Simulation summary

trigonal BaHfV$_{2}$O$_{8}$ in P-3m1, -1% biaxial strain in the (10-10) plane by LDA -> energy relative to the unstrained structure 1.115 meV/atom, average in-plane stress (tensile positive) -1.136 GPa
monoclinic La$_{4}$Rh$_{2}$Au$_{5}$ in P2/m by r²SCAN -> number of electrons in occupied 5d states per Au atom 9.6, centre of gravity of the occupied Au 5d states with respect to the Fermi energy -4.75 eV
tetragonal MgTaPt$_{2}$ in P4/mmm by r²SCAN -> bulk modulus 178 GPa
rhombohedral Ba$_{2}$PdAgAl$_{6}$ in R-3m by r²SCAN -> orbital-resolved DOS at E$_{F}$ for Ba 5d (eV⁻¹ per Ba atom) 0.29, orbital-resolved DOS at E$_{F}$ for Pd 4d (eV⁻¹ per Pd atom) 0.082, orbital-resolved DOS at E$_{F}$ for Ag 4d (eV⁻¹ per Ag atom) 0.060, orbital-resolved DOS at E$_{F}$ for Al 3p (eV⁻¹ per Al atom) 0.19
AuInGa2 in P4/mmm by GGA-PBEsol (remark: doubtful) -> Fermi-surface average of v$_{F}$ 9.445 10⁵ m/s
orthorhombic Y$_{2}$PtAg$_{3}$ in Pmm2 by r²SCAN -> V/N 22 Å3/atom
OsO2 in P42/mnm by AM05 -> lattice parameter along the a axis 4.460 Å, lattice parameter c 3.175 Å [expt.: a = 4.499, c = 3.186 Å (powder XRD)]
Ba2Zn2In in Cmmm by r²SCAN -> V$_{zz}$ at the Ba nucleus -2.92 ×10²¹ V/m², EFG asymmetry (Ba) 0.12, Ba NQCC (absolute value) 16.6 MHz, maximum barium nuclear quadrupole resonance (NQR) frequency 8.34 MHz, V$_{zz}$ at the Zn nucleus 5.16 ×10²¹ V/m², EFG asymmetry (Zn) 0.69
rhombohedral ordered MgTe$_{0.5}$Se$_{0.5}$ in R3m by r2SCAN+rVV10 -> electron mass m* in the basal (ab) plane 0.23 m0, electron effective mass m$_{e}$* along the c direction 0.22 m0
tetragonal Mg$_{7}$NiO$_{8}$ in P4/mmm, at 600 K by r2SCAN+U -> phonon thermal conductivity (κ$_{ph}$) 16 W/(m K), lattice thermal conductivity without isotope scattering 16 W/(m K), κ$_{ph}$ with boundary scattering for 100 nm grains 9.3 W/(m K), lattice thermal diffusivity (D$_{lat}$) 3.9 mm²/s, isochoric heat capacity Cv 4.13 MJ/(m³ K), heat-capacity-weighted anharmonic linewidth (% of frequency) 2.1
monoclinic SrGe$_{2}$F$_{6}$ in C2/m by r2SCAN+rVV10 -> energy above the ground-state hull 96 meV/atom, cohesive energy 4.62 eV atom⁻¹, calculated density 4.00 g/cm^3
monoclinic HfO$_{2}$ in P2$_{1}$/c, La–Sn defect pair ($\mathrm{La_{Hf}}$–$\mathrm{Sn_{Hf}}$) by HSE06 (remark: the host may rearrange around La_Hf–Sn_Hf(+1)) -> (+/2+) level relative to the valence band maximum 0.22 eV, (+/2+) level's depth below the conduction band minimum 5.47 eV, (0/+) level relative to the valence band maximum 0.31 eV, donor ionization energy (0/+) 5.37 eV